Simulation summary

According to r2SCAN, Sn3Rh4ScLa2 (P-4m2, tetragonal) has a Re εr at 633 nm wavelength of 5.4 and an imaginary relative permittivity (2nk) at 633 nm of 17.
According to r2SCAN, Ba2Sc2P2C (I4/mmm) has an E_f of -1.16 eV atom⁻¹.
At the r2SCAN shifted to the HSE06 gap level, PaLi2F7 (C2/c, monoclinic) shows a b-axis refractive index at 589 nm of 1.58, a real part of the refractive index at 589 nm with the electric field 26° off the a axis of 1.59 and a refractive index at 57° from [001] at a wavelength of 589 nm of 1.60.
At the r2SCAN level, IrPd2Al2 (Cmmm) shows a width of the hyperbolic region of 0.00 eV and an interband ε2 averaged over 800–2500 nm of 17.
According to r2SCAN+rVV10, LiN4H12B (Pca2_1, orthorhombic) has a ⟨V_Bader⟩(Li) of 3.3 Å^3, a ⟨V_Bader⟩(B) of 4.0 Å^3, a ⟨V_Bader⟩(N) of 14.1 Å^3 and a ⟨V_Bader⟩(H) of 6.1 Å^3.
At the optB88-vdW level, the (10-10) surface of CoAl5 (P-3m1) (12.1 Å film) shows a calculated VBM–CBM gap of 0.00 eV.
At the r2SCAN level, Rh2CoTi3 (P4/mmm, tetragonal) shows a main component Vzz of the EFG tensor at Co of 2.12 ×10²¹ V/m², an electric field gradient asymmetry η at the cobalt nucleus of 0.00, a Co quadrupolar coupling constant CQ (absolute value) of 21.5 MHz, a frequency of the uppermost Co NQR line of 4.60 MHz, a main component Vzz of the EFG tensor at Rh of -1.56 ×10²¹ V/m² and an electric field gradient asymmetry η at the rhodium nucleus of 0.00.
At the r2SCAN+U level, RhFe2O6 (P4_2/mnm, tetragonal) shows a density of states at the Fermi level of 0.19 per eV per atom.
According to r2SCAN, BaZnSi (P63/mmc) has a critical temperature Tc (Coulomb pseudopotential μ* = 0.10) of 0.00 K and a critical temperature Tc (Coulomb pseudopotential μ* = 0.16) of 0.00 K.
At the r2SCAN+rVV10 level, ZrGeF6 (Cmme, orthorhombic) shows an atomic volume of 13.2 Å³/atom.
According to r2SCAN+rVV10, GaSbCl6 (P2_1/c, monoclinic) has an elastic modulus c11 of 12.1 GPa, an elastic modulus c12 of 11.5 GPa, an elastic modulus c13 of 5.9 GPa, an elastic modulus c22 of 35.9 GPa, an elastic modulus c23 of 6.5 GPa and an elastic modulus c33 of 14.2 GPa.
In experiments on NbAs (tetragonal, I41md), the density is 7.93 g/cm³ and the bulk modulus is 179.6 GPa (powder, 300 K, high-pressure XRD). According to r2SCAN, niobium monoarsenide (NbAs) (Pnma, orthorhombic) has a shear modulus of 77.6 GPa, an E of 197 GPa, a ν of 0.27, a crystallographic density Dx of 7.71 g cm⁻³, a bulk modulus of 141 GPa and a universal anisotropy factor AU of 1.2.
According to r2SCAN+rVV10 with HSE06 band edges, I4mm BaSrTi2O6(100) [perovskite (110)] on R3m BaTiO3(11-20) has a valence band offset ΔEv (positive if lower in BaTiO3) of 0.0133 eV and a conduction band offset ΔEc (positive if lower in BaTiO3) of -0.348 eV.
According to r2SCAN, ScZrCu6 (Pmm2) has a bulk modulus B of 132 GPa.
At the r2SCAN level, Ba21Ge2O5 (Fd-3m) shows a magnetic moment of 0.00 μB per atom.
According to HSE06, a vacant B site in BaB2Se4 (Cccm, orthorhombic) has a transition level ε(+2/+1) measured from the VBM of 0.20 eV, a transition level ε(+2/+1) measured down from the CBM of 2.34 eV, a transition level ε(+1/0) measured from the VBM of 0.95 eV, a donor ionization energy (+1/0) of 1.59 eV, an acceptor ionization energy (0/-1) of 1.07 eV and a transition level ε(0/-1) measured down from the CBM of 1.47 eV.